Calculated properties

HSE06 run on Cs2S2O8 (space group C2/m, monoclinic) finished: calculated band gap = 6.33 eV
PBE+D3(BJ) run on WMoS2Se2 (space group P3m1), -4.5% biaxial strain in the (0001) plane finished: static permittivity = 13.7
PBE0 run on AgNbO3 (space group R-3) finished: net moment = 0.00 μB/atom
LDA run on PbBrI (space group R3m), sheet, 2 layers finished: cleavage energy = 0.20 J/m2
HSE06 run on Ba2PdO2Cl2 (space group I4/mmm) finished: calculated least direct gap = 1.56 eV, density = 5.54 g/cm³
r²SCAN run on Cs3MgGe2Br9 (space group R3m) finished: net moment = 0.00 μB/atom
PBEsol run on fluorite-type CoSi2, under an applied pressure of 20 GPa finished: volume = 11.5 Å³/atom; vs expt.: CoSi2 (Fm-3m) at ambient pressure: volume 12.87 Å³/atom (diffraction)
PBEsol run on SrCaGa8 (space group Cmmm) finished: mean distance from Ca to its 16 nearest neighbours = 3.370 Å
r²SCAN run on BiRbF6 (space group R-3, rhombohedral) finished: density = 5.07 g/cm³, energy above competing phases = -88 meV/atom, cohesive energy = 3.44 eV/atom
r²SCAN run on Ag3Mo2O8 (space group P-1), neutral O vacancy, O-rich finished: defect formation energy = 1.06 eV
scattering in proportion to the density of states in PBEsol run on BiAgK2 (space group Cmcm, orthorhombic), temperature: 600, doping: 19 finished: Seebeck coefficient with 10¹⁹ electrons per cm³ at 600 K, with scattering in proportion to the density of states = -126 μV/K, Seebeck coefficient with 10¹⁹ holes per cm³ at 600 K, with scattering in proportion to the density of states = 454 μV/K
a calculation of effective masses (r2SCAN on HSE06's structure, without spin-orbit coupling) run on Bi2TeO6 (space group Cmce, orthorhombic) finished: hole mass in the lightest direction = 1.43 mₑ, hole mass in the heaviest direction = 5.44 mₑ, holes' distance to the next band at their edge = 0.60 eV, electrons' least distance to the next band, among the states near their edge = 1.52 eV, holes' least distance to the next band, among the states near their edge = 0.13 eV, distance from the electrons' edge to the other spin's = 0.00 eV
r2SCAN+U run on BeCoO2 (space group P41212) finished: density = 4.44 g/cm³, energy above competing phases = 62 meV/atom
PBEsol+DMFT at 600 K, paramagnetic run on KNiFeF6 (space group Pmmm), double counting: following, kelvin: 600 finished: paramagnet's gap by DMFT = 6.4 eV, paramagnet's largest lasting local moment along one axis by DMFT = 4.8 μB, largest instantaneous local moment along one axis by DMFT = 4.85 μB
r²SCAN run on Co2TiIn (space group Fm-3m) finished: energy of formation = -0.27 eV/atom
r²SCAN run on RuVAs (space group P4/nmm, tetragonal) finished: energy of formation = -0.36 eV/atom